{"compound": "Lu2RuP", "space_group": "Amm2", "system": "on the lattice of La2RuP", "method": "PBEsol+DMFT", "linear specific heat coefficient γ [mJ/(mol K²)]": 5.588}
{"compound": "Co2HfGa", "space_group": "P4/mmm, no. 123", "method": "r2SCAN meta-GGA", "energy above hull (E_hull) [meV/atom]": 144, "cohesive energy [eV per atom]": 4.98, "density of states at the Fermi level [per eV per atom]": 0.28, "bare linear specific-heat coefficient γ_b [mJ/(mol K²)]": 2.60, "crystallographic density D_x [g/cm³]": 11.18, "formation energy E_f calculated with spin–orbit coupling (SOC) [eV per atom]": -0.319}
{"compound": "amorphous Zn62In24Ga14 oxide", "method": "r2SCAN+rVV10", "remark": "a learned potential made the glass", "vibrational entropy at 300 K [k_B per atom]": 2.75, "phonon zero-point energy [meV/atom]": 59.8}
{"compound": "Na11Li5Ba14N6", "space_group": "F-43m, no. 216", "method": "r2SCAN meta-GGA", "energy above hull (E_hull) [meV/atom]": 31, "cohesive energy [eV per atom]": 2.44, "density of states at the Fermi level [per eV per atom]": 0.46, "bare linear specific-heat coefficient γ_b [mJ/(mol K²)]": 39.2, "crystallographic density D_x [g/cm³]": 2.68}
{"compound": "Ni2NbSn", "space_group": "Fm-3m", "method": "r2SCAN meta-GGA", "energy above hull (E_hull) [meV/atom]": 87, "cohesive energy [eV per atom]": 4.95, "density of states at the Fermi level [per eV per atom]": 0.51, "bare linear specific-heat coefficient γ_b [mJ/(mol K²)]": 4.84, "crystallographic density D_x [g/cm³]": 9.40, "formation energy E_f calculated with spin–orbit coupling (SOC) [eV per atom]": -0.196, "experimental value": "Sommerfeld coefficient = 4 mJ/(mol K²), density = 9.34 g/cm³ (AlCu2Mn type, powder, X-ray density)"}
{"compound": "YScSi2", "space_group": "Amm2", "method": "r2SCAN meta-GGA", "energy above hull (E_hull) [meV/atom]": 32, "cohesive energy [eV per atom]": 5.22, "density of states at the Fermi level [per eV per atom]": 0.50, "bare linear specific-heat coefficient γ_b [mJ/(mol K²)]": 4.76, "crystallographic density D_x [g/cm³]": 3.95}
{"compound": "chalcopyrite copper gallium ditelluride (CuGaTe2)", "method": "PET-OMAD-S (machine-learned potential)", "isotropically averaged linear thermal expansion coefficient (TEC) at 300 K [ppm/°C]": 8.524, "average Grüneisen parameter at 300 K": 0.918, "isobaric heat capacity C_p at T = 300 K [J/(mol K)]": 96.64, "S at 298.15 K [J/(mol K)]": 164.04, "experimental value": "linear thermal expansion coefficient = 6.9 10⁻⁶/K"}
{"compound": "La2CoAuN", "space_group": "P4/mmm, no. 123", "method": "r2SCAN meta-GGA", "energy above hull (E_hull) [meV/atom]": 109, "cohesive energy [eV per atom]": 5.02, "density of states at the Fermi level [per eV per atom]": 0.54, "bare linear specific-heat coefficient γ_b [mJ/(mol K²)]": 6.40, "crystallographic density D_x [g/cm³]": 8.88, "formation energy E_f calculated with spin–orbit coupling (SOC) [eV per atom]": -0.871}
{"compound": "Ta2CoRh", "space_group": "P4/mmm, no. 123", "method": "r2SCAN meta-GGA", "energy above hull (E_hull) [meV/atom]": 69, "cohesive energy [eV per atom]": 6.82, "density of states at the Fermi level [per eV per atom]": 0.62, "bare linear specific-heat coefficient γ_b [mJ/(mol K²)]": 5.84, "crystallographic density D_x [g/cm³]": 14.49, "formation energy E_f calculated with spin–orbit coupling (SOC) [eV per atom]": -0.300}
{"compound": "CsBO2", "space_group": "R-3c", "method": "r2SCAN meta-GGA", "heat capacity at constant volume (50 K) [J/(mol K)]": 28.8, "heat capacity at constant volume (100 K) [J/(mol K)]": 43.2, "heat capacity at constant volume (200 K) [J/(mol K)]": 56.4, "heat capacity at constant volume (298 K) [J/(mol K)]": 66.4, "heat capacity at constant volume (600 K) [J/(mol K)]": 84.4, "heat capacity at constant volume (1000 K) [J/(mol K)]": 93.2, "experimental value": "heat capacity = 80.6 J/(mol K) (298.15 K, evaluated compilation)"}
{"compound": "Au9Ga2Bi", "space_group": "P6/mmm, no. 191", "method": "r2SCAN meta-GGA", "energy above hull (E_hull) [meV/atom]": 65, "cohesive energy [eV per atom]": 3.25, "density of states at the Fermi level [per eV per atom]": 0.25, "bare linear specific-heat coefficient γ_b [mJ/(mol K²)]": 7.2, "crystallographic density D_x [g/cm³]": 15.85, "formation energy E_f calculated with spin–orbit coupling (SOC) [eV per atom]": -0.004}
{"compound": "In5Se8", "space_group": "F-43m, no. 216", "method": "r2SCAN+rVV10", "energy above hull (E_hull) [meV/atom]": 62, "cohesive energy [eV per atom]": 3.27, "density of states at the Fermi level [per eV per atom]": 0.80, "bare linear specific-heat coefficient γ_b [mJ/(mol K²)]": 24.4, "crystallographic density D_x [g/cm³]": 5.77}